Computed values

r2SCAN run on Sr3Mg4 [I4/mmm] finished: DOS at EF = 0.72 per eV per atom
r2SCAN run on La10Si8O3 [No. 191] finished: mean atomic volume = 23 Å^3/atom; vs observed: volume = 23.25 Å³/atom (298 K, diffraction)
r²SCAN+U run on MnIO2 [No. 166] finished: magnetic moment = 0.0 μB per atom
r2SCAN run on Ca2IrAl3 [P63/mmc] finished: resistivity temperature coefficient α at 300 K = 0.38 % per K, ρ(77 K) = 5.2 micro-ohm cm, ρ_wire (8 nm, 300 K, best of three axes) = 64 micro-ohm cm, current-weighted MFP at 300 K = 5.2 nm, Drude momentum relaxation time at 300 K = 11 fs, electronic contribution to the thermal conductivity at 300 K (Wiedemann–Franz law) = 18 W/(m K)
vdW-DF2 run on NbZr5C5 [No. 12] finished: density of states within about 0.4 eV of the Fermi energy = 0.349 states/eV per atom
PET-OMAD-S (machine-learned potential) run on Pd5Ag2Bi [C2/m], neutral Pd-on-Bi antisite, 32-atom cell, from the pure elements finished: formation enthalpy = 1.3 eV
r²SCAN with HSE06 band edges run on MgSnB2O6 [No. 148], aluminum on the tin site (remark: further charges may be stable) finished: E_ZPL (electron capture, initial charge 0) = 4.06 eV, relaxation energy for electron capture in charge state 0 = 1.35 eV, mean phonon energy Eph for capture of an electron by the 0 charge state = 100 meV, lower bound to the Huang-Rhys S factor for electron capture at a centre in charge state 0 = 13.5, configuration-coordinate crossing-point barrier for electron capture by the 0 charge state = 1.36 eV, vertical emission energy for radiative electron capture by the 0 state = 2.71 eV
r2SCAN run on Al2TiSi [No. 139] finished: reflectance at 450 nm = 57 %, reflectance at 550 nm = 56 %, reflectance at 633 nm = 57 %, reflectance at 650 nm = 56 %
r²SCAN+D3(BJ) run on SnSc2ZnN4 [No. 82] finished: mean atomic volume = 14 Å^3/atom
PET-OMat-S (machine-learned potential) run on In2SrSe4 [No. 97] finished: formation energy per atom = -1.0 eV atom⁻¹
r²SCAN shifted to the HSE06 gap run on Bi2RbCsO4 [No. 5] finished: RI at 589 nm (along b) = 1.94, principal refractive index at 589 nm (axis close to the bc-plane normal) = 1.99, principal refractive index at 589 nm (axis inclined 5° to c) = 2.13
r²SCAN with HSE06 band edges run on Cd3Ru on amorphous ZrO2 (remark: a learned potential made the glass; doubtful) finished: hole barrier height = 4.075 eV
LDA run on tetragonal KN3 [I4/mcm], -3% uniaxial strain along [100] finished: average high-frequency dielectric constant = 2.628, orientationally averaged refractive index in the long-wavelength limit = 1.621; vs observed: unstrained KN3 (I4/mcm): electronic permittivity = 2.3
r2SCAN run on YOF [P-4], temperature: 300 finished: average LTC at 300 K excluding isotope scattering, from r2SCAN Boltzmann transport calculations = 1.83 W/(m K), τ_4ph⁻¹/τ_tot⁻¹ for heat-carrying modes (r2SCAN-BTE, T = 300 K) = 13.6 %, mean free path above which phonons carry half of the heat at 300 K (Boltzmann transport, r²SCAN) = 8.9 nm
HSE06 run on CsCl-type RuSi [No. 221], zinc on the ruthenium site, site fraction 1/16 (remark: doubtful: it includes the strain energy of another functional's geometry) finished: substitution energy E_sub = 4.2 eV
HSE06 run on Sc4La3BiO12 [P1], +1% biaxial strain in the (001) plane finished: calculated minimum direct band gap = 4.719 eV
HSE06 run on ordered Ge0.75Si0.25O2 [No. 154], antimony on the germanium site, Wyckoff position 3a (0.27, 0, 2/3) finished: donor level (+/0) above Ev = 3.80 eV, donor level (+/0) below Ec = 2.15 eV, acceptor level (0/−) above Ev = 3.97 eV, acceptor level (0/−) below Ec = 1.97 eV
TASK run on H4MnAs3NS6 [No. 146] finished: calculated E_gap = 2.8 eV; vs observed: band gap = 2.08 eV (optical absorption edge)
r²SCAN with HSE06 band edges run on NbMg2LaN4 [No. 31], cobalt on the magnesium site, under the most favorable growth conditions for the defect finished: defect formation energy at the valence band maximum (q = -3) = 11.63 eV
r²SCAN+rVV10 and r²SCAN run on GaLiBr4 [No. 14] finished: conduction-band Fröhlich electron–phonon coupling constant = 2.36, polaron binding energy for electrons = 70 meV, polaron mass for electrons = 0.89 m₀, ⟨ħω_LO⟩ = 29 meV
r2SCAN run on Ga3Ni4Ba2Ge [No. 115] finished: Ge quadrupolar coupling magnitude = 31.3 MHz, position of the highest-frequency peak in the germanium NQR spectrum = 5.22 MHz
r²SCAN+rVV10 run on C13H10BrNO [No. 2] finished: elastic modulus c44 = 7.4 GPa, elastic modulus c55 = 9.0 GPa, elastic modulus c66 = 8.7 GPa, elastic modulus c14 = -1.3 GPa, elastic modulus c15 = -1.1 GPa, elastic modulus c16 = -0.5 GPa
HSE06 run on RbGeVTe3 [No. 11] finished: calculated minimum direct band gap = 0.69 eV, calculated SOC-corrected band gap = 0.41 eV
r2SCAN run on Zr4C3As [No. 194] finished: DOS at EF = 0.23 per eV per atom